Calculated properties

InSnSb [P3m1, no. 156] by r2SCAN+rVV10 => normalized first moment of the occupied Sn 5p projected density of states about EF -3.24 eV, 5s orbital population per Sb atom (occupied states) 1.6, normalized first moment of the occupied Sb 5s projected density of states about EF -9.35 eV, 5p orbital population per Sb atom (occupied states) 3.4, normalized first moment of the occupied Sb 5p projected density of states about EF -3.02 eV
V4SnGeN2 [P-6m2] by r²SCAN => DOS at EF 0.66 per eV per atom
Zn₃Bi [P-3, no. 147] by r2SCAN+rVV10 => volume 19.7 Å³ per atom
AlAsO₄ (aluminium arsenate) [I4₁md, no. 109] by r2SCAN shifted to the HSE06 gap => ordinary refractive index at 589 nm 1.91, refractive index along the c axis at 589 nm 1.97 [measured: AlAsO4 (alarsite, P3121): refractive index 1.596 (at 589 nm, in the basal plane); AlAsO4 (alloy, P42/mnm): refractive index 1.95 (at 589 nm, along c)]
Sr₂Pt₇Al₁₂ (21-31) surface [P-6, no. 174], slab: large by RPBE => RPBE ΔE_ads(*C) 2.342 eV
Sr₂Sc [R-3m, no. 166] by GGA-PBEsol => lowest optical-branch frequency at the BZ center (negative for an imaginary mode) 41.99 cm^-1
CdAlSbTe [R3m, no. 160], electrons as charge carriers by r2SCAN+SOC => maximum PF/τ at room temperature with a Seebeck coefficient of at least 100 μV/K in magnitude 8.9 ×10¹⁰ W/(m K² s), maximum PF/τ at 600 K with a Seebeck coefficient of at least 100 μV/K in magnitude 45 ×10¹⁰ W/(m K² s)
BaAg3Te3 [P63/m] by r2SCAN+rVV10 => spectral width of the indefinite-permittivity range 0.00 eV, mean interband ε″ (800–2500 nm) 7.2
BiMnO3 [C2/c] by HSE => computed band gap 1.66 eV [measured: band gap 0.9 eV (monoclinic distorted perovskite, powder, soft X-ray emission and absorption)]
MnFe₂Ni₃ (101) surface [P4/mmm, no. 123], 4.8 Å film by PBEsol+DMFT => highest long-lived on-site d-electron moment in the paramagnetic (PM) phase 3.609 μ_B, maximum instantaneous local moment of a d shell 3.743 μ_B
PtSiP₂ [P-4m2, no. 115] by r²SCAN => formation energy per atom -0.38 eV/atom
Sr4MgS5 [I4/mmm] by AM05 => CBM effective mass 0.44 m_0
BaSrCu₂O₄ [P4/mmm, no. 123] by r²SCAN => shear modulus G 68.5 GPa, Young's modulus E 172 GPa, Poisson ratio (ν) 0.26, density ρ 6.13 g/cm^3, bulk modulus under hydrostatic loading 115 GPa, universal anisotropy factor AU 0.40
V₄Ni₁₅Cu [P4/mmm, no. 123] by r²SCAN => 3d orbital population per V atom (occupied states) 3.9, normalized first moment of the occupied V 3d projected density of states about EF -2.91 eV, 3d orbital population per Ni atom (occupied states) 8.8, normalized first moment of the occupied Ni 3d projected density of states about EF -2.38 eV, 3d orbital population per Cu atom (occupied states) 9.8, normalized first moment of the occupied Cu 3d projected density of states about EF -2.79 eV
Mg₂MnPd₈ [C2/m, no. 12] by r²SCAN => average QTAIM atomic volume of Mg 5.4 Å³, average QTAIM atomic volume of Mn 11.1 Å³, average QTAIM atomic volume of Pd 18.1 Å³
GeO₂ (germanium oxide) [I-42d, no. 122] by r²SCAN => average on-site force constant of Ge 612 N/m, average on-site force constant of O 315 N/m
Ce₂Co₁₅Ga₂ [R-3m, no. 166] by r²SCAN => electric field gradient (EFG) Vzz at gallium nuclei 1.62 ×10²¹ V/m², Ga-site field-gradient asymmetry parameter 0.00, Ga quadrupolar coupling constant CQ (absolute value) 6.71 MHz, highest ν_NQR(Ga) 3.36 MHz
AsTeS₂ [P1, no. 1], free holes by r2SCAN+SOC (remark: The undoped crystal's own electrons and holes change the coefficient by 10 μV/K or more up to 10¹⁸ per cm³ at 900 K, and the second set's often at heavier doping and lower temperature too. Those values hang on the gap, and on giving electrons and holes the same relaxation time. r2SCAN usually makes a gap too narrow. HSE06 gives these bands a gap of 1.45 eV) => maximum PF/τ at room temperature 14 ×10¹⁰ W/(m K² s), maximum PF/τ at 600 K 26 ×10¹⁰ W/(m K² s), maximum PF/τ at 900 K 29 ×10¹⁰ W/(m K² s)
Ag₃ScCl₆ [R-3, no. 148] by r²SCAN => energy above the convex hull 14 meV atom⁻¹, atomization energy per atom 3.39 eV/atom, density ρ 4.08 g/cm^3
Zr₂TaSi₂ [P4/mbm, no. 127] by Eliashberg theory (on r2SCAN's linear response, with PBEsol's spin-orbit correction) => Sommerfeld constant from r2SCAN with any spin-orbit coupling correction included 4.78 mJ/(mol K²), anisotropic Migdal–Eliashberg critical temperature Tc (r²SCAN, SOC-corrected where applicable) 0.0 K, λep 0.18, Tc (isotropic Migdal–Eliashberg) 0.0 K, r2SCAN λ⟨ω²⟩ with spin-orbit correction where applied 123 meV², Allen-Dynes logarithmic average frequency ωln (r2SCAN, any SOC correction included) 22.1 meV
MnV4O12 [P1] by r2SCAN+U shifted to the HSE06 gap => refractive index n (λ → ∞) 2.53, high-frequency dielectric constant 6.41, optical constant n at 589 nm 2.70, zero-frequency electronic birefringence Δn(0) 0.236, optical birefringence at 589 nm 0.289, Abbe number Vd 11
LaLuScAu₃ [I4/mmm, no. 139] by r2SCAN+SOC (remark: doubtful: it includes the strain energy of another functional's geometry) => formation energy per atom -0.90 eV/atom
Ca2Zn6Sn3 [P-62m] by r²SCAN => interband contribution to ε2 at 3 eV 22, interband contribution to ε2 at 5 eV 5.6
HgZn₂Te₃ (010) surface [Cc, no. 9] by the study of adsorption in HSE06 (starting from r2SCAN+rVV10's structures) => ΔE_O* (HSE06) 2.02 eV, ΔE_S* (HSE06) 0.65 eV, E_ads(O) − E_ads(S) (HSE06) 1.37 eV
Bi2CdS4 [C2/m] by HSE => volume 25.5 Å³ per atom
Li₄Sr₃Si₂N₆ [C2/m, no. 12], neutral vacancy on the Li sublattice, 45-atom cell, from the pure elements by PBEsol+D3 (remark: doubtful: it includes the strain energy of another functional's geometry) => energy of formation 2.41 eV
RaCmCl₅ [C2/c, no. 15] by r2SCAN+rVV10 => shortest Cm–Cl bond length 2.76 angstrom, first-neighbor distance r(Ra–Cl) 3.24 angstrom
KCrH₄ [P-1, no. 2] by r²SCAN => CBM effective mass 4.10 m_0
2H-molybdenum(IV) sulfide by HSE => computed direct gap Eg^dir 2.08 eV
Zr2NiAs [Amm2] by r²SCAN => formation energy per atom -0.91 eV/atom
Y₈Ge₃Se₄S [R-3m, no. 166] by r²SCAN => normalized first moment of the occupied Se 4p projected density of states about EF -4.64 eV, 3p orbital population per S atom (occupied states) 4.7, normalized first moment of the occupied S 3p projected density of states about EF -5.07 eV
Sc3MgRu [Pmma] by r²SCAN => volume 21.4 Å³ per atom